r²SCAN run on BaPt₂Al₃ [#63] finished: interband ε2 (3 eV) = 11, interband ε2 (5 eV) = 6.9
r²SCAN + SOC run on SrCd₄O₅ [#87] finished: valence spin splitting = 0.00 meV, valence spin splitting coefficient α = 0.00 eV Å, conduction spin splitting = 0.00 meV, conduction spin splitting coefficient α = 0.00 eV Å
r²SCAN+rVV10 run on Cs₂Hg₂SnI₄ [#139] finished: interband ε2 (0.5 eV) = 0.01, interband ε2 (0.75 eV) = 19, interband ε2 (1 eV) = 10, interband ε2 (1.25 eV) = 2.9, interband ε2 (1.5 eV) = 1.2, interband ε2 (2 eV) = 3.4
PBEsol run on Y2AgP2O [C2/m] finished: lowest optical phonon at the zone centre (negative if imaginary) = 83.33 cm⁻¹
PBEsol run on HfNbCoGe₂ [#12], +2% biaxial strain in the (001) plane finished: density of states within about 0.2 eV of the Fermi level = 0.606 states/eV per atom, energy relative to the unstrained cell = 10.92 meV/atom, mean in-plane stress, positive in tension = 5.598 GPa
r²SCAN run on (100) TbOsB₂ surface [#62] finished: work function = 2.77 eV
r²SCAN run on ThIr [Cmcm] finished: elastic constant (C11) = 222 GPa, elastic constant (C12) = 91.0 GPa, elastic constant (C13) = 144 GPa, elastic constant (C22) = 163 GPa, elastic constant (C23) = 115 GPa, elastic constant (C33) = 204 GPa
r²SCAN run on Cs₂SeOF₄ [#63] finished: field gradient Vzz (Se) = -50.9 ×10²¹ V/m², field gradient's asymmetry (Se) = 0.00, field gradient Vzz (O) = 14.6 ×10²¹ V/m², field gradient's asymmetry (O) = 0.05, quadrupole coupling size (O) = 9.03 MHz, highest NQR line (O) = 2.71 MHz
PET-OMAD-S (machine-learned potential) run on RuAsSe [#4], +3% biaxial strain in the (001) plane finished: energy relative to the unstrained cell = 29.28 meV/atom, mean in-plane stress, positive in tension = 8.529 GPa
r²SCAN run on La₂Ni₃OsSi₄ [#115] finished: field gradient Vzz (La) = -2.49 ×10²¹ V/m², field gradient's asymmetry (La) = 0.48, quadrupole coupling size (La) = 12.4 MHz, highest NQR line (La) = 2.60 MHz
r²SCAN run on RbIn₅S₈ [#12] finished: electron mass (at 17° from [101]) = 0.26 m_e, electron mass (across that direction) = 0.19 m_e
r²SCAN+SOC run on ZrAuIn [#186] finished: energy of formation = -0.58 eV/atom
HSE06 run on amorphous O₆₂.₅Al₂₅Si₁₂.₅, N(O) defect (remark: this method failed its lab check; a learned potential made the glass; HSE06 spreads holes too much in silica) finished: standard deviation over sites of the transition level above valence band (+1/0) = 0.60 eV, standard deviation over sites of the transition level above valence band (0/-1) = 0.34 eV, standard deviation over sites of the transition level above valence band (+1/-1) = 0.39 eV
r²SCAN run on beta-molybdenum diboride [#166] finished: density of states within about 0.2 eV of the Fermi level = 0.299 states/eV per atom
r²SCAN run on Y₃PtCu₃ [#44] (remark: metallic, and in good metals electrons carry most of the heat) finished: bulk over shear modulus = 4.33, longitudinal sound speed = 3.79 km/s, transverse sound speed = 1.59 km/s, mean sound speed = 1.80 km/s, Debye temperature = 195 K, minimum lattice thermal conductivity = 0.51 W/(m K)
LDA run on NiAs-type scandium monotelluride [#194] finished: volume = 24.0 Å³/atom
PET-MAD-S 1.6+D3(BJ) (machine-learned potential) run on laitakarite (Bi4Se3) [R-3m], -1.2% uniaxial strain along [11-20] finished: volume = 30.9 Å³/atom; vs expt.: unstrained Bi4Se3 (R-3m): volume = 30.08 Å³/atom (diffraction)
r²SCAN with HSE06 band edges run on Sr2CuO2Br [R-3m], Ce on Sr's site, in the growth that favours it most finished: formation energy with Fermi level at valence band top (charge 0) = 3.71 eV, formation energy with Fermi level at valence band top (charge -1) = 7.99 eV, formation energy with Fermi level at valence band top (charge -2) = 12.32 eV, formation energy with Fermi level at valence band top (charge -3) = 16.99 eV
r²SCAN + SOC run on HgS [I-43m] finished: valence split off energy = 0.093 eV, valence spin splitting = 3 meV, conduction spin splitting = 0.00 meV
r²SCAN+rVV10 run on Ba₃In₂P₄ [#58] finished: bulk modulus = 44 GPa
r²SCAN run on Sc₂ZrO₅ [#63] finished: bulk modulus = 167 GPa
r²SCAN+rVV10 run on Ba₂AgBiTe [#194] finished: shear modulus = 23 GPa, Young's modulus = 57 GPa
r²SCAN run on Mn₄Co₁₁Ge₅ [#166] finished: plasma frequency = 4.70 eV, rms Fermi velocity = 5.28 ×10⁵ m/s, resistivity times mean free path = 13.5 ×10⁻¹⁶ Ω m², lowest plasma frequency = 4.31 eV, highest plasma frequency = 4.89 eV, resistivity times mean free path along best axis = 12.0 ×10⁻¹⁶ Ω m²
r²SCAN run on YVO4 [Cmc21] finished: density = 4.91 g/cm³, energy above competing phases = 181 meV/atom, cohesive energy = 6.47 eV/atom; vs expt.: YVO4 (I41/amd): density = 4.22 g/cm³ (298 K)
r²SCAN run on HfZr2 [P-62m] finished: shear modulus = 47.6 GPa, Young's modulus = 123 GPa, Poisson ratio = 0.30, density = 8.64 g/cm³, hydrostatic bulk modulus = 100 GPa, universal anisotropy index = 0.06
r²SCAN run on MgHf₂Rh₂ [#127] finished: unscreened plasma energy of free electrons = 3.90 eV, least unscreened plasma energy over polarisations = 3.28 eV, lowest plasmon = 12.98 eV, sunlight absorbed by an opaque piece = 45 %, daylight through a 10 nm film = 29 %, width of hyperbolic range = 0.00 eV
r²SCAN run on Na₂Cu₂ThS₄ [#12] finished: hole mass (along b) = 0.45 m_e, hole mass (at 6° from a) = 5.1 m_e, hole mass (at 6° from the normal to the ab plane) = 28 m_e
r²SCAN run on SrAg₆Ga₂ [#123] finished: interband ε2 (0.5 eV) = 96, interband ε2 (0.75 eV) = 79, interband ε2 (1 eV) = 39, interband ε2 (1.25 eV) = 22, interband ε2 (1.5 eV) = 18, interband ε2 (2 eV) = 10
r²SCAN run on Ba₃PtAl₁₀O₂₀ [#12] finished: electron mass (at 3° from a) = 48 m_e
r²SCAN run on YNiBC [#129] finished: plasma energy = 3.4 eV, root mean square Fermi speed = 0.58 ×10⁶ m/s, coupling weighted logarithmic mean phonon energy = 35 meV, coupling weighted root mean square phonon energy = 49 meV, lambda times mean square phonon energy = 470 meV², phonon energy below which half of lambda lies = 49 meV
r²SCAN+rVV10 run on Fd-3m ZnAl2O4(100) on Fm-3m MgO(100) finished: work of separation = 1.54 J/m², shortest distance across = 1.81 Å, interface dipole = 2.10 eV
r²SCAN+U run on Sr2NiPtO6 [P21/c] finished: plasma frequency = 0.99 eV, rms Fermi velocity = 1.22 ×10⁵ m/s, resistivity times mean free path = 67.2 ×10⁻¹⁶ Ω m², lowest plasma frequency = 0.89 eV, highest plasma frequency = 1.05 eV, resistivity times mean free path along best axis = 59.2 ×10⁻¹⁶ Ω m²